Calculations on Ba3Al2Se6 [C2/c] with r2SCAN+rVV10 yield a gap slope with pressure of -79.8 meV/GPa, a calculated gap slope with log volume of 2.66 eV, a calculated least direct gap slope with log volume of 2.54 eV and a hydrostatic bulk modulus of 33.4 GPa.
Calculations on Bi2Te3 [C2/m] with r2SCAN+rVV10 yield a gap slope with pressure of -161 meV/GPa, a calculated gap slope with log volume of 3.73 eV, a calculated least direct gap slope with log volume of 2.06 eV and a hydrostatic bulk modulus of 23.1 GPa. In experiments on Bi2Te3 (R-3m), the pressure slope of the gap is -20 meV/GPa and the bulk modulus is 28.1 GPa (powder, equation-of-state fit below 3.2 GPa).
Calculations on CaGe(SO4)3 [R3c] with r2SCAN yield a gap slope with pressure of 186 meV/GPa, a calculated gap slope with log volume of -13.3 eV, a calculated least direct gap slope with log volume of -13.3 eV and a hydrostatic bulk modulus of 71.4 GPa.
With r2SCAN, we obtain for TiIrO4 [Pc] a gap slope with pressure of -3.2 meV/GPa, a calculated gap slope with log volume of 0.82 eV, a calculated least direct gap slope with log volume of 0.50 eV, a log moment slope with log volume of 0.79 and a hydrostatic bulk modulus of 257 GPa.
Calculations on CaAg6F8 [R-3] with r2SCAN yield a gap slope with pressure of 9.3 meV/GPa, a calculated gap slope with log volume of -0.43 eV, a calculated least direct gap slope with log volume of -0.56 eV and a hydrostatic bulk modulus of 45.8 GPa.
With r2SCAN+U, we obtain for Ba2AlWO6 [I4/mmm] a gap slope with pressure of -12.4 meV/GPa, a calculated gap slope with log volume of 2.17 eV, a calculated least direct gap slope with log volume of 2.17 eV, a log moment slope with log volume of 0.30 and a hydrostatic bulk modulus of 175 GPa.
With r2SCAN+rVV10, we obtain for Dy2CdTe4 [Fd-3m] (remark: 4f levels left out) a gap slope with pressure of -38.7 meV/GPa, a calculated gap slope with log volume of 1.84 eV, a calculated least direct gap slope with log volume of 1.84 eV and a hydrostatic bulk modulus of 47.5 GPa.
Calculations on double perovskite Cs2NaFeCl6 [Fm-3m] with r2SCAN+U+rVV10 yield a gap slope with pressure of 2.5 meV/GPa, a calculated gap slope with log volume of -0.07 eV, a calculated least direct gap slope with log volume of -0.07 eV, a log moment slope with log volume of 0.02 and a hydrostatic bulk modulus of 27.0 GPa.
With r2SCAN+rVV10, we obtain for AsS2 [P-1] a gap slope with pressure of -71.9 meV/GPa, a calculated gap slope with log volume of 0.95 eV, a calculated least direct gap slope with log volume of 0.96 eV and a hydrostatic bulk modulus of 13.3 GPa.
With r2SCAN, we obtain for Sm(SO4)(OH) [P21/c] (remark: 4f levels left out) a gap slope with pressure of 10.6 meV/GPa, a calculated gap slope with log volume of -0.99 eV and a hydrostatic bulk modulus of 92.9 GPa.
With r2SCAN+rVV10, we obtain for AgTiF6 [C2/m] a gap slope with pressure of 126 meV/GPa, a calculated gap slope with log volume of -1.84 eV, a log moment slope with log volume of -0.01 and a hydrostatic bulk modulus of 14.6 GPa.
With r2SCAN, we obtain for MgSeO3·2H2O [P21/c] a gap slope with pressure of -24.8 meV/GPa, a calculated gap slope with log volume of 1.17 eV, a calculated least direct gap slope with log volume of 1.05 eV and a hydrostatic bulk modulus of 47.0 GPa.
Calculations on PaTa6Cl18 [R-3] with r2SCAN+rVV10 yield a gap slope with pressure of 14.5 meV/GPa, a calculated gap slope with log volume of -0.29 eV, a calculated least direct gap slope with log volume of -0.17 eV, a log moment slope with log volume of 0.01 and a hydrostatic bulk modulus of 19.9 GPa.
Calculations on MgIn2Te4 [I-42m] with r2SCAN+rVV10 yield a gap slope with pressure of 27.9 meV/GPa, a calculated gap slope with log volume of -0.80 eV, a calculated least direct gap slope with log volume of -0.80 eV and a hydrostatic bulk modulus of 28.7 GPa.
With r2SCAN, we obtain for GdZnPO [R-3m] a gap slope with pressure of 16.3 meV/GPa, a calculated gap slope with log volume of -1.73 eV, a calculated least direct gap slope with log volume of -1.90 eV, a log moment slope with log volume of 0.02 and a hydrostatic bulk modulus of 106 GPa.
Calculations on C9H18N4O6 [P1] with r2SCAN+rVV10 yield a gap slope with pressure of -20.4 meV/GPa, a calculated gap slope with log volume of 0.36 eV, a calculated least direct gap slope with log volume of -0.02 eV and a hydrostatic bulk modulus of 17.8 GPa.